First-principles data

| Compound | Space group | Case | Theory | Remark | Result | experiment |
|---|---|---|---|---|---|---|
| Ga2GeTe4 | I-4 | - | r2SCAN+rVV10 | - | m_h* (ab plane) 0.37 m₀; hole effective mass along c 2.7 m₀ | - |
| clinoenstatite (MgSiO3) | P21/c | Pr on Mg's site, site 4e at 0.24 0.01 0.46, in the growth that favours it most | r2SCAN with HSE06 band edges | - | formation energy ΔE_f with the Fermi level at the center of the bandgap 0.67 eV | - |
| Cu2AlBS4 | I-4 | Gd_Cu center, site 2c at 0 0.5 0.25 | r2SCAN with HSE06 band edges | 4f levels left out | E(+1/0) - E_VBM 2.23 eV; E(0/−1) - E_VBM 2.81 eV; E(−1/−2) - E_VBM 2.84 eV | - |
| hcp scandium | - | - | revPBE+D3 | - | total magnetic moment per atom 0.00 μB/atom | - |
| α-quartz silicon(IV) oxide | - | As_Si–As_Si | PBE0 | the host may rearrange around As_Si–As_Si(0); the host may rearrange around As_Si–As_Si(-2) | E(0/−2) - E_VBM 5.52 eV | - |
| hafnium(IV) oxide | P-3m1 | - | r2SCAN+D3(BJ) | - | computed electronic band gap 5.01 eV | HfO2 (monoclinic, P21/c): band gap = 5.7 eV |
| TiRhAs | P-62m | - | MS-PBEl | - | cell volume per atom 15.0 Å³/atom | TiRhAs (Pnma): volume = 14.88 Å³/atom (diffraction) |
| C7H11Cl4N2Sb | C2/c | - | r2SCAN+rVV10 | - | computed direct band gap with SOC 3.37 eV | - |